Formula	Symmetry	Case	observed	Functional	Remark	Result
delafossite YCuO2	#166	-	-	DFT (PBEsol)	doubtful	average linear CTE at room temperature 1.281 ppm/°C
TiTa2Te6	P-31m	-	-	r2SCAN+rVV10	-	spin polarization of the current (negative for minority spin) 0.0 %; r.m.s. velocity on the Fermi surface 4.74 10⁵ m/s; minimum directional plasma frequency 2.11 eV; bulk resistivity times mean free path, ρ0λ 17.8 10⁻¹⁶ Ω m²; best-axis resistivity scaling figure of merit ρ0 × λ 13.8 10⁻¹⁶ Ω m²; ρ × λ (worst-case axis) 43.4 10⁻¹⁶ Ω m²
RhIn3	#221	-	-	optB88-vdW	-	volume per atom 21 Å³ per atom
delafossite CuGaO2	-	+1% biaxial strain in the (0001) plane	unstrained CuGaO2 (Pna21): band gap 1.47 eV (powder, diffuse reflectance absorption edge)	DFT-LDA	-	computed lowest direct bandgap 1.900 eV
HBO2	#4	-	HBO2 (phase not stated): formation enthalpy -794.25 kJ/mol, or -2.058 eV/atom (298.15 K)	r2SCAN+rVV10	-	ΔHf -2.0 eV atom⁻¹
NbMo	Pm-3m	-	-	DFT-LDA	-	volume per atom 16 Å³ per atom
ZnCl2	#166	2D form, 4 layers	-	PET-OMat-S+D3(BJ) (machine-learned potential)	-	cleavage energy Ecl 0.2 J m-2
3C-SiC	#216	+1.5% uniaxial strain along [111]	unstrained SiC (β (cubic), F-43m): bulk modulus 224 GPa	DFT (PBEsol)	-	K0 212 GPa
Cs3LuGe3O9	#63	-	-	DFT (r2SCAN)	-	high-frequency dielectric constant ε∞ 2.94; frequency of the softest optical mode at the Brillouin-zone center 27 cm^-1; highest phonon frequency at Γ with the non-analytical term correction 901 cm^-1
tetragonal LiYO2	#141	-	-	hybrid DFT (HSE06)	-	computed smallest valence-to-conduction band separation at the same k-point 6.00 eV
Ru2CuNi	P3m1	-	-	MACE-MPA-0 (machine-learned potential)	-	K0 210 GPa
Al3PAsSb	Imm2	-	-	DFT (PBEsol)	-	speed of sound (longitudinal, polycrystalline) 5.750 km s⁻¹; isotropic aggregate VS 3.200 km s⁻¹; elastic Debye temperature θD 367.7 K
BeZnS2	#115	-	-	PBEsol on HSE06 bands with spin–orbit coupling	doubtful	hole mobility perpendicular to the c axis at room temperature 86.62 cm2/V·s; hole mobility parallel to c at room temperature 90.44 cm2/V·s; μp (∥ stress, 300 K) 86.62 cm2/V·s; 300 K mobility of holes averaged over directions perpendicular to the stress 88.53 cm2/V·s
Co6Ga2Se7S2	#157	-	-	DFT (r2SCAN)	-	volume per atom 21 Å³ per atom
Ag3TaS4	P-43n	-	-	DFT (r2SCAN)	-	ΔHf -0.5 eV atom⁻¹
Na5PbH	#12	-	-	DFT (r2SCAN)	-	total magnetic moment per atom 0.0 μ_B/atom
Tl2Hg3S4	#15	-	-	r2SCAN+rVV10	-	total magnetic moment per atom 0.0 μ_B/atom
ScAlN2	#160	+1.6% uniaxial strain along [1-100], other dimensions held	-	BLYP	-	computed bandgap energy 3.1 eV
Na2Mn3O7	#2	-	volume 11.43 Å³/atom (diffraction)	r2SCAN+U	-	volume per atom 11 Å³ per atom
ZnS	#194	-	ZnS (phase not stated): formation enthalpy -48.5 kcal/mol, or -1.05 eV/atom (298 K)	DFT (r2SCAN)	-	ΔHf -0.6 eV atom⁻¹
rhombohedral BaTiO3	#160	-1.5% uniaxial strain along [0001]	unstrained BaTiO3 (R3m): volume 12.84 Å³/atom (diffraction)	DFT (PBEsol)	-	volume per atom 13 Å³ per atom
L12 TiPd3	Pm-3m	-	-	PW91	doubtful	density of electronic states g(E) within roughly 0.2 eV on either side of the Fermi level 0.372 states/eV per atom
AlBr2F	Immm	-	-	r2SCAN+rVV10	-	ΔHf -2.1 eV atom⁻¹
Ir3ZnAl2	P4/mmm	-	-	r2SCAN, intrinsic part, bands filled at 300 K	-	r2SCAN SHC 97 ħ/e S/cm; SHC for spin along the spin-current direction (r2SCAN) 32 ħ/e S/cm
famatinite-type InGa3P4	I-42m	-	-	HSE06@PBE	-	computed bandgap energy 2.1 eV
AlB2N2P	#119	-	-	DFT-LDA	-	orientationally averaged effective hole mass (harmonic average) 0.375 mₑ
BaPdBr6	#148	-	-	rev-vdW-DF2	-	volume per atom 29 Å³ per atom
Ca2AlSbN4	I-4	-	-	r2SCAN+rVV10	-	total magnetic moment per atom 0.0 μ_B/atom
CdAsP	#24	-	-	DFT (r2SCAN)	-	volume per atom 24 Å³ per atom
SrCd2As2	P-3m1	-	-	PW91	-	computed bandgap energy 0.3 eV
PdGeS3	#51	temperature: 300, bands: hse06, carriers: holes, doping: 19	-	strained cells' levels (r2SCAN, without spin-orbit coupling)	-	deformation potential E_def of the valence band 1.4 eV
ABW-type RbAlSiO4	-	-	-	r2SCAN, for one domain at 0 K	-	magnitude of the longitudinal piezoelectric coefficient d33 along c 4.0 pC/N